DFT results

Formula	Space group	Case	experiment	Method	Remark	Magnetic moment per atom [μB per atom]
RhZnSr$_{2}$O$_{5}$	#36	-	-	r2SCAN	-	0.11
Cu$_{3}$FeHf$_{4}$	#47	-	-	r2SCAN	-	0.10
Mg$_{2}$ScBa	#123	-	-	r2SCAN	-	0.08
Hg$_{3}$As$_{2}$Se$_{6}$	#217	-	-	r2SCAN+rVV10	-	0.00
ZrAlMnO$_{5}$	#9	-	-	r2SCAN+U	the magnetic order is undecided	0.09
ordered Zr$_{0.5}$Ti$_{0.5}$Au$_{3}$	#12	-	-	r2SCAN	-	0.00
La$_{4}$GeP$_{2}$	#63	-	-	r2SCAN+rVV10	the magnetic order is undecided	0.12
AmAuRaSe$_{3}$	#63	-	-	r2SCAN+rVV10	-	1.00
GaScZnO$_{4}$	#11	-	-	r2SCAN	-	0.00
Al$_{3}$Ga$_{3}$Os$_{6}$Ru$_{3}$GeSi$_{8}$	#2	-	-	PBEsol	-	0.00
Ba2Sr4Bi3O2	I4/mmm	-	-	r2SCAN+rVV10	-	0.00
IrU	#14	ε = +4.5% along [010], all other strain components zero	unstrained IrU (P21/c): net moment 0.25 μB/atom	HSE06	-	1.03
WAl$_{6}$O$_{12}$	#2	-	-	HSE06	-	0.00
FePd3Cu	Cmcm	-	-	TM	-	0.80
Gd$_{4}$GeO$_{8}$	#62	-	-	r2SCAN	-	0.00
Co$_{2}$Ru$_{5}$	#12	120-degree spiral spin configuration	-	PBEsol	-	0.00
Au$_{3}$CuNi$_{2}$Pt$_{6}$Co$_{4}$	#1	-	-	PBEsol	-	0.63
NiMnAs	#62	-	-	r2SCAN	-	1.33
RuCo2NiAl4	P4/mmm	-	-	PBEsol	-	0.00
Ti16MnC8As7	P-6m2	-	-	PBEsol	-	0.00
Co3Zn4	R-3m	on the lattice of Ir3Zn4	-	AM05	doubtful: a control may not isolate what it is meant to, or may not be quite as described	0.41
D03 triiron silicide	-	-	saturation moment per atom 1.2 μB (DO3, extrapolated to 0 K)	r2SCAN	-	1.64
Au$_{2}$Co$_{4}$MnMgN$_{2}$	#139	-	-	AM05	-	0.74
Fe$_{4}$Mn$_{2}$BaO$_{11}$	#9	-	-	r2SCAN+U	-	0.33